First-principles data

1. CuNbO₃F in #2: r2SCAN+U bulk modulus B 94 GPa
2. Ta2Pd in P4/nmm: r2SCAN bulk modulus B 210 GPa
3. Ta2Te3 in C2/m: r2SCAN+D4 bulk modulus B 39 GPa
4. Y₂AgC in #166: r2SCAN bulk modulus B 74 GPa
5. Sc₂CoCuC in #123: r2SCAN bulk modulus B 127 GPa
6. Er3Ru4Si12 in Cmce: r2SCAN bulk modulus B 160 GPa
7. LaLuCu2O2Te2 in P4mm: PBEsol bulk modulus B 81 GPa
8. CuCdCl₄·4H₂O in #2: r2SCAN+rVV10 bulk modulus B 28 GPa
9. Zr-umbite (K₂ZrSi₃O₉·H₂O): r2SCAN bulk modulus B 47 GPa
10. Mo₃Ir₂Cu₃ in #155: MACE-MPA-0 (machine-learned potential) bulk modulus B 238 GPa
11. Sc₂RhGa in #123: r2SCAN bulk modulus B 110 GPa
12. Mg3Zn3S2Se4 in Cm: PBEsol bulk modulus B 59 GPa
13. MnCoNiTl in #216: PET-OMat-S (machine-learned potential) bulk modulus B 118 GPa
14. La6Ru2RhPt in R3: r2SCAN bulk modulus B 51 GPa
15. RbBi₃S₅ in #62: r2SCAN+rVV10 bulk modulus B 36 GPa
16. Li₂CdO₂ in #164: r2SCAN bulk modulus B 111 GPa
17. PdB₂₆N₂₇ in #1: r2SCAN+rVV10 bulk modulus B 135 GPa
18. InTi4N3 in P63/mmc: r2SCAN bulk modulus B 203 GPa
19. LiMnCrO₄ in #74: r2SCAN+U bulk modulus B 141 GPa
20. Ba₂MgBi₂ in #72: r2SCAN+rVV10 bulk modulus B 32 GPa
21. C₂₆H₃₈N₆S₂ in #2: r2SCAN+rVV10 bulk modulus B 12 GPa
22. V8WGe in P2/m: r2SCAN bulk modulus B 201 GPa
23. Sr₂CdBi₂ in #36: r2SCAN bulk modulus B 30 GPa
24. zinc-blende CuI: LDA bulk modulus B 56 GPa; vs experimental value: bulk modulus = 36.6 GPa (powder, high-pressure neutron diffraction)
25. Y₂Ta₂C₃ in #12: r2SCAN bulk modulus B 155 GPa
26. Cs₃Fe₂Br₉ in #194: r2SCAN+U+rVV10 bulk modulus B 16 GPa
27. Ti8Cr4InSn3 in P-43m: r2SCAN bulk modulus B 106 GPa
28. Cr₂GaC in #194: revPBE bulk modulus B 153 GPa; vs experimental value: bulk modulus = 188 GPa (MAX phase)
29. U2Co3Al in P63/mmc: r2SCAN bulk modulus B 148 GPa